Simulation summary

* CdHg₆PbSe₈ in Pm, no. 6: DFT-PBEsol calculated bandgap 0.0 eV
* SSe₃Sn₂ in Pmn2₁, no. 31, sheet, 2 layers: HSEsol calculated bandgap 1.4 eV
* TaSe2 in R-3m: DFT-HSE06 calculated bandgap 0.0 eV; vs observed: TaSe2 (phase not stated): band gap = 0 eV (a metal, no gap)
* CdZn3Se3Te in Pmm2, +1.2% uniaxial strain along [010]: DFT-HSE06 calculated bandgap 1.7 eV
* AmB₄O₇ in Pmn2₁, no. 31: DFT-r2SCAN calculated bandgap 2.2 eV
* BaYMgNbO6 in P1: DFT-HSE06 calculated bandgap 5.0 eV
* vanadium(II) selenide in P6₃/mmc, no. 194, -2.4% biaxial strain in the (0001) plane, other dimensions held: DFT (LDA) (remark: not the ground state) calculated bandgap 0.0 eV
* AlCo₂Ga in Fm-3m, no. 225: DFT-HSE06 calculated bandgap 0.0 eV
* As₈Sc₃Y₅ in R-3m, no. 166: DFT-r2SCAN calculated bandgap 0.0 eV
* Ag₂KS₄Sb in I-42m, no. 121: DFT-HSE06 calculated bandgap 1.3 eV
* InN₄Sc₃ in I4/mmm, no. 139, at 1.5 GPa: DFT-r2SCAN calculated bandgap 1.0 eV
* orthorhombic magnesium germanium nitride: DD-RSH-CAM calculated bandgap 4.9 eV; vs observed: MgGeN2 (Pna21): band gap = 4.28 eV (film, optical transmittance)
* AsBaO₆Sb in P312, no. 149: DFT-HSE06 calculated bandgap 5.0 eV
* NaBiMgIrO6 in R3: DFT-HSE06 calculated bandgap 1.1 eV
* C28H32Br2CuN8O2 in P-1: DFT-HSE06 calculated bandgap 4.0 eV
* B₆O₁₈Sr₇Zr in R-3, no. 148: GW (G₀W₀@r2SCAN) calculated bandgap 7.1 eV